Lu2CN2O2 [P63/mmc] by DFT-r2SCAN => volume 13.1 Å^3/atom
HfSH2 [R-3m] by rVV10 => volume 12.2 Å^3/atom
MoSrO4 [I41/a], pressure: 16 GPa by DFT-PBEsol => volume 12.3 Å^3/atom [expt.: MoSrO4 (I41/a) at ambient pressure: volume 14.55 Å³/atom (diffraction)]
IrCo2Nb2 [P4/mbm] by DFT-r2SCAN => volume 14.1 Å^3/atom
InAu4Pd [P-1] by DFT-PBEsol => volume 17.1 Å^3/atom
RbTlSe4 [Cm] by r2SCAN+rVV10 => volume 29.2 Å^3/atom
Sn7S6Se [R-3] by PET-MAD-S 1.6 (machine-learned potential) => volume 25.2 Å^3/atom
ScCuOS [P4/nmm] by DFT-r2SCAN => volume 13.6 Å^3/atom
HfS3 [P21/m] by r2SCAN+rVV10 => volume 20.3 Å^3/atom
MgCo6Ge6 [Immm] by DFT-r2SCAN => volume 12.8 Å^3/atom [expt.: MgCo6Ge6 (P6/mmm): volume 13.27 Å³/atom (diffraction)]
skutterudite CoAs3 [Im-3] by revTPSS => volume 17.0 Å^3/atom [expt.: volume 17.20 Å³/atom (diffraction)]
Ga4SbAs3 [Pm] by PET-OMat-S+D3(BJ) (machine-learned potential) => volume 24.4 Å^3/atom
AuZr3C2 [P63/mmc] by DFT-r2SCAN => volume 15.7 Å^3/atom
PbSn2GaIr4 [P-6m2], periodic 2/2 multilayer by DFT-PBEsol => volume 18.9 Å^3/atom
In3Cu2La3 [P-62m] by DFT-r2SCAN => volume 26.2 Å^3/atom
BeZn3Te4 [I-42m], -1% biaxial strain in the (001) plane by DFT-PBEsol => volume 26.0 Å^3/atom
In9ZrHf2 [Fmmm] by DFT-r2SCAN => volume 22.2 Å^3/atom
Cu2HfTiGe4 [P4mm] by PET-OMat-S (machine-learned potential) => volume 15.8 Å^3/atom
Hf3Sb2 [R-3m] by MACE-MPA-0 (machine-learned potential) => volume 24.2 Å^3/atom
chalcopyrite AlCuS2 [I-42d], +3% [001] uniaxial strain by mBEEF => volume 18.6 Å^3/atom [expt.: unstrained AlCuS2 (I-42d): volume 18.57 Å³/atom (diffraction)]
P2Te2O7 [C2/m] by r2SCAN+rVV10 => volume 14.6 Å^3/atom
In2ScYN4 [Pmm2], -1% [001] uniaxial strain by DFT-PBEsol => volume 12.6 Å^3/atom
CTe2 [Pbcn] by rVV10 => volume 33.7 Å^3/atom
Pb4Ca2Se3S3 [Pmmm] by DFT-HSE06 => volume 27.1 Å^3/atom
ThAgAsO [P4/nmm] by DFT-r2SCAN => volume 18.4 Å^3/atom
Ni3HgXeO8 [R-3m] by r2SCAN+U => volume 14.3 Å^3/atom
InV2HfC [P4/mmm] by DFT-PBEsol => volume 14.6 Å^3/atom
Ga8Pt6Ge [R-3] by DFT-r2SCAN => volume 16.5 Å^3/atom
Zn2CdSeTe2 [P2], -1.2% [010] uniaxial strain by DFT (LDA) => volume 24.5 Å^3/atom
chalcopyrite AlAgS2 [I-42d], ε_biax = -1.2% in the (110) plane by DFT-HSE06 => volume 21.1 Å^3/atom [expt.: unstrained AlAgS2 (I-42d): volume 20.80 Å³/atom (diffraction)]
Ti3MgO6 [R-3] by r2SCAN+U => volume 10.9 Å^3/atom
SnHfScC [P-6m2] by DFT-r2SCAN => volume 17.7 Å^3/atom